r2SCAN+rVV10 gives C9H14N2O2S in P-1 an electrons per atom (filled shells, N 2p) of 3.7, a band centre from the valence band top (filled shells, N 2p) of -6.14 eV, an electrons per atom (filled shells, S 3p) of 4.4 and a band centre from the valence band top (filled shells, S 3p) of -1.18 eV.

r2SCAN+U gives ZrUAcO6 in P-31c a theoretical least direct gap of 2.54 eV and a theoretical band gap with spin-orbit coupling of 2.30 eV.

r2SCAN meta-GGA gives C on Zn's site in amorphous InGaZnO4 (mean over sites) (remark: the same calculation in HSE06 failed its lab check; a learned potential made the glass) a transition level above valence band (+2/0) of 2.02 eV.

r2SCAN meta-GGA gives SnIr2Hf2 in P4/mbm a nearest neighbours (Hf–Ir) of 2.75 Å and a nearest neighbours (Ir–Sn) of 3.01 Å.

N12 predicts that TiZnCu2S4 in I-42m has a hole mass (harmonic mean over directions) of 2.132 m_e, a shear modulus (Hill average) of 23.94 GPa, a Young's modulus (Hill average) of 65.56 GPa, an elastic constant C11 of 107.1 GPa and an elastic constant C12 of 76.62 GPa.

r2SCAN meta-GGA predicts that SmOsSi3 in I4mm has an absorption of a small sphere in water (400 to 700 nm) of 12 μm²/μm³ and an absorption of a small sphere in water (700 to 1350 nm) of 4.2 μm²/μm³.

When AuCsBr3 (I4/mmm) is measured, a = 7.787 Å (tetragonal distorted perovskite, single crystal, 298 K, single-crystal X-ray diffraction). r2SCAN0 gives tetragonal AuCsBr3 perovskite in I4/mmm a lattice constant a of 7.859 Å and a lattice constant c of 11.498 Å.

r2SCAN meta-GGA predicts that Pt2BaS3 in P4_12_12 has an elastic constant (C11) of 126 GPa, an elastic constant (C12) of 50.2 GPa, an elastic constant (C13) of 44.2 GPa, an elastic constant (C33) of 119 GPa, an elastic constant (C44) of 9.1 GPa and an elastic constant (C66) of 22.9 GPa.